DFT results

Q: What does r2SCAN meta-GGA give for rhombohedral Cs₂HfTe₃O₁₂ (R3̄m, no. 166)?
A: The rigidity modulus is 88 GPa and the Young modulus is 213 GPa.

Q: What does r2SCAN meta-GGA give for trigonal InSiSe₃ (P3̄1m, no. 162)?
A: The rigidity modulus is 14 GPa and the Young modulus is 35 GPa.

Q: What does r2SCAN+rVV10 give for cubic Sc2O3 (Ia-3)?
A: The rigidity modulus is 87 GPa and the Young modulus is 226 GPa.
In the lab, it shows a shear modulus of 90.5 GPa (on a polycrystal) and a Young's modulus of 225 GPa (ceramic).

Q: What does r2SCAN meta-GGA give for orthorhombic MoAl₃ (Immm, no. 71)?
A: The rigidity modulus is 97.1 GPa and the Young modulus is 239 GPa.

Q: What does r2SCAN meta-GGA give for monoclinic Nb₃V₂W₂ (C2/m, no. 12)?
A: The rigidity modulus is 46.0 GPa, the Young modulus is 129 GPa, the Poisson's ratio is 0.40, the density is 11.1 g/cm3, the bulk modulus −V(∂P/∂V) is 211 GPa and the universal elastic anisotropy (AU) is 1.1.

Q: What does r2SCAN meta-GGA give for hexagonal Mg₄Ir₂InSn (P6̄m2, no. 187)?
A: The rigidity modulus is 36.0 GPa, the Young modulus is 96.3 GPa, the Poisson's ratio is 0.34, the density is 7.74 g/cm3, the bulk modulus −V(∂P/∂V) is 95.8 GPa and the universal elastic anisotropy (AU) is 0.55.

Q: What does r2SCAN meta-GGA give for tetragonal Mo₂FePt (P4/mmm, no. 123)?
A: The rigidity modulus is 123 GPa, the Young modulus is 315 GPa, the Poisson's ratio is 0.28, the density is 12.9 g/cm3, the bulk modulus −V(∂P/∂V) is 240 GPa and the universal elastic anisotropy (AU) is 1.2.

Task: estimate the r2SCAN meta-GGA result for rhombohedral Sc₂ZrNi₉ (R3̄m, no. 166).
Answer: rigidity modulus 76.3 GPa, Young modulus 200 GPa, Poisson's ratio 0.31, density 7.62 g/cm3, bulk modulus −V(∂P/∂V) 177 GPa and universal elastic anisotropy (AU) 0.24

Task: estimate the r2SCAN meta-GGA result for tetragonal YOF.
Answer: rigidity modulus 57 GPa and Young modulus 150 GPa

Task: estimate the r2SCAN+rVV10 result for tetragonal La₂Sb (I4/mmm, no. 139).
Answer: rigidity modulus 30 GPa and Young modulus 77 GPa

Q: What does r2SCAN meta-GGA give for Mo2Cu3Ga8 (I-43d)?
A: The rigidity modulus is 60.5 GPa, the Young modulus is 155 GPa, the Poisson's ratio is 0.28, the density is 7.41 g/cm3, the bulk modulus −V(∂P/∂V) is 117 GPa and the universal elastic anisotropy (AU) is 0.73.

Task: estimate the r2SCAN meta-GGA result for rhombohedral LaCr₆S₈ (R3̄, no. 148).
Answer: rigidity modulus 38.1 GPa, Young modulus 96.1 GPa, Poisson's ratio 0.26, density 4.22 g/cm3, bulk modulus −V(∂P/∂V) 64.7 GPa and universal elastic anisotropy (AU) 0.50

Q: What does r2SCAN meta-GGA give for monoclinic Mg₃In₄Sn₄ (C2/m, no. 12)?
A: The rigidity modulus is 16.4 GPa, the Young modulus is 43.8 GPa, the Poisson's ratio is 0.34, the density is 5.98 g/cm3, the bulk modulus −V(∂P/∂V) is 45.1 GPa and the universal elastic anisotropy (AU) is 1.4.

Q: What does r2SCAN+rVV10 give for monoclinic BiO₂ (C2/c, no. 15)?
A: The rigidity modulus is 52 GPa and the Young modulus is 132 GPa.

Task: estimate the r2SCAN meta-GGA result for tetragonal V₅Cr₄Mn (P4/mmm, no. 123).
Answer: rigidity modulus 65.1 GPa, Young modulus 166 GPa, Poisson's ratio 0.28, density 6.75 g/cm3, bulk modulus −V(∂P/∂V) 125 GPa and universal elastic anisotropy (AU) 0.82

Task: estimate the r2SCAN+rVV10 result for ScTe2 (C2/m).
Answer: rigidity modulus 26.0 GPa, Young modulus 68.5 GPa, Poisson's ratio 0.31, density 6.28 g/cm3, bulk modulus −V(∂P/∂V) 60.9 GPa and universal elastic anisotropy (AU) 3.3